{"formula": "non-crystalline O₆₃.₆₄La₁₈.₁₈Si₁₈.₁₈", "case": "substitutional niobium impurity at the lanthanum site, ⟨…⟩ over sites", "xc": "HSE06", "remark": "this method missed its lab check; a learned potential made the glass", "vertical level above valence band (charge +2 to +1) [eV]": 4.71, "vertical level below conduction band (charge +2 to +1) [eV]": 1.12, "vertical level above valence band (charge +1 to +2) [eV]": 1.78, "vertical level below conduction band (charge +1 to +2) [eV]": 4.06, "vertical level above valence band (charge +1 to 0) [eV]": 5.40, "vertical level below conduction band (charge +1 to 0) [eV]": 0.46}
{"formula": "orthorhombic In1 La12 Ni5", "sg": "Immm", "case": "without spin polarization", "xc": "r2SCAN", "bulk modulus [GPa]": 39}
{"formula": "monoclinic Ca1 La3 Mn4 O10", "sg": "Pc", "xc": "r²SCAN+U", "largest spin moment within a sphere [μB]": 4.01, "mean spin splitting in the top 1 eV of filled states [eV]": 0.009, "mean spin splitting in the bottom 1 eV of empty states [eV]": 0.011}
{"formula": "tetragonal Al2 Pd5 Pt1", "sg": "I4/mmm", "xc": "EAM (force field)", "shear modulus (Hill average) [GPa]": 50.19, "Young's modulus (Hill average) [GPa]": 136.1, "highest zone-centre vibration of the computed cell [cm⁻¹]": 300.5, "Poisson's ratio (Hill average)": 0.356, "longitudinal speed of sound in a polycrystal [km/s]": 4.549, "transverse speed of sound in a polycrystal [km/s]": 2.152}
{"formula": "MnCo10B3", "sg": "Fm-3m", "case": "(100) surface", "xc": "r2SCAN", "work function [eV]": 4.36}
{"formula": "triclinic Hf1 O28 Si8 Y7", "sg": "P1", "xc": "r2SCAN", "remark": "the magnetic order is undecided", "magnetic moment [μB per atom]": 0.02}
{"formula": "orthorhombic Fe1 In1 Mg1 O4", "sg": "Imma", "case": "temp. 600 K", "xc": "r²SCAN+U", "frequency below which heat is carried in 100 nm grains (50%) [cm-1]": 91, "frequency below which heat is carried in 100 nm grains (90%) [cm-1]": 263}
{"formula": "orthorhombic C4 Ti6 Zn1", "sg": "Cmcm", "xc": "r2SCAN", "formation energy [eV per atom]": -0.82}
{"formula": "orthorhombic Ga1 S6 Y3", "sg": "Cmc2₁", "xc": "r2SCAN", "shear modulus [GPa]": 32.6, "Young's modulus [GPa]": 84.5, "Poisson ratio": 0.30, "density [g/cm³]": 3.83, "hydrostatic bulk modulus [GPa]": 68.9, "universal anisotropy index": 0.46}
{"formula": "monoclinic Mg3 Se2 Te1", "sg": "Cc", "case": "holes", "xc": "HSE06 with spin–orbit coupling", "Seebeck coefficient at 900 K (doping 1e+18 per cm³) [μV/K]": 731, "Seebeck coefficient at 900 K (doping 1e+19 per cm³) [μV/K]": 532, "Seebeck coefficient at 900 K (doping 1e+20 per cm³) [μV/K]": 335, "Seebeck coefficient at 900 K (doping 1e+21 per cm³) [μV/K]": 144}
{"formula": "trigonal cesium hexachlorozirconate", "sg": "P3̄m1", "case": "+1.5% uniaxial deformation along [11̄00]", "xc": "r²SCAN+D3(BJ)+SOC", "calculated band gap [eV]": 4.03, "measured": "Cs2ZrCl6 (Fm-3m): optical gap 4.77 eV (nanostructure, UV-visible absorption onset)"}
{"formula": "monoclinic Au1 Br6 Pu1", "sg": "C2/m", "xc": "r²SCAN+rVV10", "electron mass (along [10−1]) [m_e]": 1.6, "electron mass (along [101]) [m_e]": 16}
{"formula": "non-crystalline O₆₆.₆₇Zr₁₆.₆₇Si₁₆.₆₇", "case": "substitutional phosphorus impurity at the silicon site, ⟨…⟩ over sites", "xc": "HSE06", "remark": "this method missed its lab check; a learned potential made the glass; only 1 of 6 sites gave a value", "vertical level above valence band (charge 0 to +1) [eV]": 1.64, "vertical level below conduction band (charge 0 to +1) [eV]": 4.03, "vertical level above valence band (charge 0 to -1) [eV]": 5.74, "vertical level below conduction band (charge 0 to -1) [eV]": -0.06}
{"formula": "K2Au2TiSe4", "sg": "C222", "xc": "r2SCAN", "calculated band gap [eV]": 1.13}
{"formula": "AgCuHgI4", "sg": "P222", "xc": "r²SCAN+rVV10 shifted to the HSE06 gap", "calculated onset above band gap [eV]": 0.02, "onset of direct absorption at 10 per μm [eV]": 2.56, "direct absorption at 589 nm [per μm]": 4.9, "efficiency of an ideal solar cell 0.5 μm thick by direct absorption [%]": 28.0}
{"formula": "monoclinic titanium sesquioxide", "sg": "C2/c", "xc": "r²SCAN+U", "calculated least direct gap [eV]": 0.88}
{"formula": "monoclinic K1 Sb1", "sg": "P2₁/c", "case": "substitutional tin impurity at the antimony site, 4e site (0.32, 0.17, 0.62)", "xc": "DD-RSH-CAM", "transition level above valence band (+1/0) [eV]": 0.15, "transition level below conduction band (+1/0) [eV]": 1.33, "transition level above valence band (0/-1) [eV]": 1.03, "transition level below conduction band (0/-1) [eV]": 0.45}
{"formula": "zircon terbium vanadate", "case": "temp. 300 K", "xc": "r2SCAN", "median free path (heat carriers) [nm]": 40, "median speed (heat carriers) [km/s]": 3.1, "median lifetime (heat carriers) [ps]": 12}
{"formula": "monoclinic Ga1 H8 Li1 N4", "sg": "P2₁", "xc": "r²SCAN+rVV10", "energy above hull [meV/atom]": 6, "cohesive energy [eV/atom]": 3.52, "density [g/cm³]": 1.97}
{"formula": "ThSe2", "sg": "Pnma", "xc": "r²SCAN+rVV10", "lattice thermal conductivity in its best direction at 300 K by the Boltzmann equation in r2SCAN [W/(m K)]": 1.81}
{"formula": "tetragonal dimanganese arsenide", "sg": "P4/nmm", "xc": "r2SCAN", "mean on site force constant (Mn) [N/m]": 91, "mean on site force constant (As) [N/m]": 129}
{"formula": "triclinic F8 Hg1 La1 Na2", "sg": "P1̄", "xc": "r2SCAN", "electron density of states mass [m_e]": 8.3, "effective density of conduction states at 300 K [per cm³]": 6e+20, "distance to the next conduction band of its spin [eV]": 3.95, "distance to the conduction bottom of the other spin [eV]": 3.75, "hole mass [m_e]": 12, "hole density of states mass [m_e]": 9.5}
{"formula": "orthorhombic Ir6 Sc5 Y1", "sg": "Cmmm", "xc": "r2SCAN", "wavelength (dip in reflectance) [nm]": 420, "reflectance (dip in reflectance) [%]": 29}
{"formula": "orthorhombic Mg1 Rb2 Te2", "sg": "Ibam", "xc": "Boltzmann equation in r²SCAN+rVV10", "share of the lattice thermal conductivity that is tunnelling between modes at 300 K by the Boltzmann equation in r2SCAN [%]": 11.60, "ratio of the best direction's lattice thermal conductivity to the worst's at 300 K by the Boltzmann equation in r2SCAN": 2.17, "lattice thermal conductivity in its worst direction at 300 K by the Boltzmann equation in r2SCAN [W/(m K)]": 0.54, "mean width of the phonons, as a share of their frequency, at 300 K by the Boltzmann equation in r2SCAN [%]": 3.01, "mean lattice thermal conductivity at 300 K by the Boltzmann equation in r2SCAN [W/(m K)]": 0.78}
{"formula": "ZrO2", "sg": "Pca21", "case": "+3% biaxial strain in the (010) plane, other dimensions held", "xc": "MS1", "hole mass (harmonic mean over directions) [m_e]": 2.287}
{"formula": "orthorhombic Au1 Na2 Sb1", "sg": "Cmcm", "xc": "HSE06", "calculated least direct gap [eV]": 0.72}
{"formula": "orthorhombic Ge1 Nb1 Ni1", "sg": "Pnma", "case": "+2% biaxial strain parallel to (001)", "xc": "r2SCAN", "volume [Å³ per atom]": 14.4}
{"formula": "monoclinic manganese tetraboride", "sg": "P2₁/c", "xc": "PBE", "elastic constant C33 [GPa]": 532, "elastic constant C44 [GPa]": 236, "elastic constant C66 [GPa]": 231}
{"formula": "trigonal Cl6 Cs1 In1 Np1", "sg": "P312", "xc": "r²SCAN+U", "volume [Å³ per atom]": 40.2}
{"formula": "monoclinic Al3 Co2 Ni1", "sg": "C2/m", "case": "-1.5% biaxial strain parallel to (001)", "xc": "PET-OMat-S (machine-learned potential)", "lowest optical phonon at the zone centre (negative if imaginary) [cm⁻¹]": 154.4}
{"formula": "hexagonal Ba1 Hf1 Se3", "sg": "P6₃/mmc", "case": "(101̄0) facet", "xc": "r²SCAN+U", "surface ionization energy [eV]": 4.99}
{"formula": "monoclinic ordered Rb₀.₅Li₀.₅FeCl₄", "sg": "C2/m", "xc": "HSE06", "calculated band gap [eV]": 3.54}